Simulation summary

glassy Si29.4Li7.8O62.8 / r2SCAN+rVV10 (remark: a learned potential made the glass) / k_min(300 K) in the Cahill-Pohl model: 1.0 W/(m·K) / high-T Cahill-Watson-Pohl minimum thermal conductivity: 1.2 W/(m·K) / P-wave velocity V_P: 5.54 km s⁻¹ / shear wave velocity: 3.40 km s⁻¹
Ag4 Br1 F3 (space group Cmmm, orthorhombic) / r2SCAN / interband transition threshold: 2.29 eV / solar absorptance α_s (opaque): 84 % / VLT (10 nm film): 85 % / hyperbolic bandwidth: 0.00 eV / average interband contribution to Im(ε) in the 800–2500 nm range: 0.15
AgMnF4·4H2O (space group P2_1/m, monoclinic) / r2SCAN+U+rVV10 / electron effective mass m*: 4.80 m_0
Al2 Ca5 Sn1 (space group I4/mcm, tetragonal) / r2SCAN / smallest aluminum–aluminum separation d_min: 2.57 Å / minimum Ca–Al interatomic distance: 3.21 Å / minimum Ca–Sn interatomic distance: 3.42 Å
Na1 Sc1 Se2 (space group R-3m, rhombohedral) / LAK / calculated minimum direct energy gap: 2.514 eV
Cr1 Cs1 Te2 (space group R3m, rhombohedral), (0001)-plane biaxial strain: +0.5% / HSE06 / net magnetic moment μ: 0.75 μ_B/atom
two-layer pseudowollastonite (CaSiO3) (space group C2/c, monoclinic), V(O) center, Wyck. 8f, x/a = 0.23, y/b = 0.4, z/c = 0.39 / r2SCAN with HSE06 band edges (remark: further charges may be stable) / N_unpaired (q = +2): 0.00 / N_unpaired (q = +1): 1 / N_unpaired (q = 0): 0.00
Li2TlAlSe4 (space group I-4) / r2SCAN+rVV10 / compression modulus: 37 GPa
Cs1 Mg4 Mn6 O15 (space group Im-3m, cubic) / r2SCAN+U / compression modulus: 130 GPa
C5H5N6NaO (space group P2_1/c, monoclinic) / r2SCAN+rVV10 / abs(C_Q) for O: 8.71 MHz / highest-frequency O NQR line: 2.37 MHz
C3 Nb4 S3 Ti2 (space group C2/c, monoclinic) / r2SCAN / average Bader volume per Ti atom: 8.8 Å³ / average Bader volume per Nb atom: 12.2 Å³ / average Bader volume per C atom: 12.2 Å³ / average Bader volume per S atom: 19.2 Å³
Ba8 Pd1 Pt2 Rh1 (space group Cmmm, orthorhombic) / r2SCAN / ρ × λ (worst axis): 61.5 ×10⁻¹⁶ Ω m²
La2AgIn3 (space group Cm) / r2SCAN (remark: metallic, and in good metals electrons carry most of the heat) / electronic thermal conductivity κ_e at 300 K estimated using the Wiedemann-Franz law: 8.4 W/(m·K) / B/G: 1.79 / speed of longitudinal sound waves: 3.73 km s⁻¹ / S-wave velocity V_S: 2.11 km s⁻¹ / Debye sound velocity v_D: 2.35 km s⁻¹ / Debye temperature: 232 K / κ_L,min: 0.49 W/(m·K)
CaC2-type YC2 / MACE-MPA-0 (machine-learned potential) / V/N: 14.0 Å³ per atom [measured: volume = 13.95 Å³/atom (diffraction)]
Hg1 I6 Ti1 V1 (space group P312, trigonal) / r2SCAN+U+rVV10 / unsigned on-site spin magnetic moment (Ti, w/ SOC): 0.19 μB / unsigned on-site spin magnetic moment (V, w/ SOC): 2.64 μB / spin contribution to the total magnetic moment with SOC: 3.01 μB per formula unit
β-PbO2 (space group P4_2/mnm, tetragonal) / r2SCAN + spin-orbit coupling (remark: The undoped crystal's own electrons and holes change the coefficient by 10 μV/K or more up to 10²⁰ per cm³ at 300 K, up to 10²¹ at 600 K and up to 10²¹ at 900 K, and the second set's often at heavier doping and lower temperature too. Those values, of which some even have their sign reversed, hang on the overlap, and on giving electrons and holes the same relaxation time. r2SCAN can close a real gap) / 300 K thermoelectric power (TEP) without doping: -25 μV/K / 600 K thermoelectric power (TEP) without doping: -21 μV/K / 900 K thermoelectric power (TEP) without doping: -19 μV/K
Na(110) on BaO(001) (rock salt structure) / r2SCAN+rVV10 with HSE06 band edges / Schottky barrier Φ_n: 0.94 eV
Ni2 Si2 Zr1 (space group I4/mmm, tetragonal), +4.5% [100]/[001] shear strain / PBEsol+DMFT / calculated band-gap energy: 0.00 eV
O7 Pb2 Rb2 Ti2 (space group P-3m1, trigonal) / r2SCAN / energy above the convex hull: 0.0 meV/atom / cohesion energy: 5.21 eV/atom / mass per unit volume: 5.11 g/cm3 / E_form (SOC): -2.372 eV/atom
P4 S9 (space group P2_1/c, monoclinic), -1% axial strain in the [100] direction / r2SCAN+D3(BJ) (remark: doubtful: the k-points may have missed a band edge, or a crossing of bands) / electron effective mass m*: 1.40 m_0
Ca4Ag3Au (space group P4/mmm) / r2SCAN / L*: 83 / CIELAB red-green coordinate a*: 3 / CIELAB b*: 11 / metric chroma C*_ab: 11
Ba1 C1 Co1 F2 O3 (space group P6_3, hexagonal) / r2SCAN+U / splitting between the top valence band and the next same-spin band: 0.00 eV
Ag1 Cu2 P2 Y1 (space group P-3m1, trigonal) / r2SCAN / compression modulus: 101 GPa
gray Se, +2.25% [0001]/[1-100] shear strain / GW (G0W0@HSE06) / calculated minimum direct energy gap: 2.030 eV [measured: unstrained Se (P3221): smallest direct gap = 1.95 eV (at an unstated temperature)]
Ge2SeTe, sheet, two layers, parallel, Se over Ge / rev-vdW-DF2 / binding energy per unit area between the two layers: 0.194 J m-2
SiC, Fe migration by the interstitial mechanism, 4H, charge +2 / HSE06 (remark: At the highest saddle the closed shell isn't the lowest electronic state; If the spin changes on the way, to 4 unpaired electrons, the barrier in r2SCAN could be as low as 2.48 eV; If the spin changes on the way, to 4 unpaired electrons, the barrier in HSE06 could be as low as 2.27 eV; If the spin changes on the way, to 2 unpaired electrons, the barrier in r2SCAN in the smaller cell could be as low as 2.63 eV; this method missed its lab check) / (0 0 1) in-plane migration barrier: 3.42 eV
Bi1 Li1 Pb2 Se4 (space group P2/m, monoclinic) / r2SCAN+rVV10 / main component V_zz of the EFG tensor at Li: 0.009 ×10²¹ V/m² / Li-site field-gradient asymmetry parameter: 0.06 / abs(C_Q) for Li: 0.0086 MHz / highest-frequency Li NQR line: 0.0043 MHz / main component V_zz of the EFG tensor at Bi: -16.1 ×10²¹ V/m² / Bi-site field-gradient asymmetry parameter: 0.05
Fe1 O3 Sc1 (space group Amm2, orthorhombic), in the TiFeO3 lattice / r2SCAN / highest spin magnetic moment among all atomic sites: 3.873 μB [measured: unstrained Fe1 O3 Sc1 (R3c): ordered moment = 3.71 μB (for Fe, roughly, at 5 K)]
Ag1 Ta1 Zr1 (space group P4/nmm, tetragonal) / r2SCAN / average interband contribution to Im(ε) in the 800–2500 nm range: 27
Ag1 Nb1 S3 (space group P3_1, trigonal) / r2SCAN / heat of formation: -0.76 eV/atom
Ca2 Ga1 S5 Sc1 (space group Cmc2_1, orthorhombic) / r2SCAN / mean Bader charge on calcium atoms: 1.55 e / mean Bader charge on scandium atoms: 1.87 e / mean Bader charge on gallium atoms: 1.29 e / mean Bader charge on sulfur atoms: -1.25 e
Au6 Ca5 Sr1 (space group Cmmm, orthorhombic) / r2SCAN / unscreened plasma frequency: 5.91 eV / r.m.s. Fermi speed: 7.01 ×10⁵ m/s / electrical resistivity times electron MFP: 10.7 ×10⁻¹⁶ Ω m² / minimum unscreened plasma frequency: 5.80 eV / maximum plasma frequency: 6.01 eV / best-axis ρλ: 10.6 ×10⁻¹⁶ Ω m²